GeSe₂ (Fdd2), substitutional arsenic impurity at the germanium site, site 16b at 0.12 0.14 -0.02; DD-RSH-CAM; (+1/0) thermodynamic transition level above the valence band edge 1.66 eV; (+1/0) thermodynamic transition level below the conduction band edge 1.36 eV; (0/-1) thermodynamic transition level above the valence band edge 1.85 eV; (0/-1) thermodynamic transition level below the conduction band edge 1.17 eV
Nb (110)/1L BiOI; r2SCAN+rVV10 (remark: the sheet didn't stay whole); Wad (unrelaxed) 0.975 J m⁻²; interface distance d 2.553 angstrom; work function Φ of the contact 4.606 eV; vacuum level (VL) shift due to the added sheet -0.456 eV
Ag₂VPO₆ (C2/m), +1% biaxial strain in the (100) plane; RS-DDH; theoretical energy band gap 3.79 eV
wurtzite CdTe (P63mc), +1% uniaxial strain along [0001]; sX-LDA (remark: without LO-TO splitting); ω_max(Γ) 146 1/cm; vs measured: unstrained CdTe (F-43m): highest zone-centre phonon 141 cm⁻¹ (Raman scattering)